DFT results

Task: estimate the r2SCAN result for CsCu2F7 (C2/c).
Answer: V/N 15.4 A^3/atom

Q: What does r2SCAN give for ThZr2Sn (Cmcm)?
A: The V/N is 26.8 A^3/atom.

Task: estimate the r2SCAN result for IrZnBi (I4/mmm, tetragonal).
Answer: V/N 18.9 A^3/atom

Task: estimate the PET-OMAD-S (machine-learned potential) result for Cs2CaTe2 (Ibam, orthorhombic).
Answer: V/N 48.3 A^3/atom

Q: What does r2SCAN give for TaRhAu (Imm2)?
A: The V/N is 16.2 A^3/atom.

Task: estimate the r2SCAN result for Pt9Si2Sb (P4/mmm, tetragonal).
Answer: V/N 15.3 A^3/atom

Q: What does PBEsol give for ordered PbS0.2Se0.6Te0.2 (I4mm, tetragonal) (under uniaxial strain of -0.75% in the [001] direction)?
A: The V/N is 28.9 A^3/atom.

Task: estimate the r2SCAN result for MgPbTi2O6 (Pmm2).
Answer: V/N 12.9 A^3/atom

Task: estimate the PET-OMat-S+D3(BJ) (machine-learned potential) result for In5SnSb2AsTe (P1, triclinic) ((001)-plane biaxial strain: +3%).
Answer: V/N 35.2 A^3/atom

Task: estimate the PET-OMAD-S (machine-learned potential) result for Mg4Sn3S7 (Imm2, orthorhombic).
Answer: V/N 20.3 A^3/atom

Task: estimate the r2SCAN result for Hf2Zr2O (P4/mmm).
Answer: V/N 18.5 A^3/atom

Q: What does r2SCAN give for PbSn (R-3m, rhombohedral) (under uniaxial strain of -3% in the [1-100] direction)?
A: The V/N is 38.3 A^3/atom.

Task: estimate the r²SCAN+rVV10 result for SrAsSe3 (P21/c).
Answer: V/N 27.8 A^3/atom

As measured, NbC (Fm-3m) has a volume of 11.16 Å³/atom (diffraction).
Task: estimate the r2SCAN result for cubic NbC.
Answer: V/N 11.3 A^3/atom

Q: What does optB88-vdW give for SrGaN (P4/nmm, tetragonal) (under uniaxial strain of -2% in the [100] direction)?
A: The V/N is 19.0 A^3/atom.

Q: What does HSE06 give for Ca2AuP (P21/m, monoclinic)?
A: The V/N is 23.8 A^3/atom.

Q: What does r2SCAN give for Mg3Ir3CuGa2 (P-62m, hexagonal)?
A: The V/N is 14.5 A^3/atom.

Q: What does r²SCAN+rVV10 give for KGaZrCl6 (P42nm, tetragonal)?
A: The V/N is 31.1 A^3/atom.

Q: What does PBEsol give for ScZn3InO6 (R3m, rhombohedral) (8 GPa)?
A: The V/N is 11.8 A^3/atom.

Q: What does vdW-DF-cx give for InAl2 (C2/m, monoclinic)?
A: The V/N is 19.7 A^3/atom.

Q: What does MACE-MPA-0 (machine-learned potential) give for Mg3Ga (P-6m2, hexagonal)?
A: The V/N is 21.3 A^3/atom.

Q: What does PET-OMat-S+D3(BJ) (machine-learned potential) give for B2Al3AsSb4 (Cm, monoclinic)?
A: The V/N is 23.2 A^3/atom.

Task: estimate the r²SCAN+rVV10 result for BiScTe3 (R3m, rhombohedral).
Answer: V/N 32.4 A^3/atom

Q: What does r2SCAN give for Pd4Au2Al (P1, triclinic)?
A: The V/N is 15.5 A^3/atom.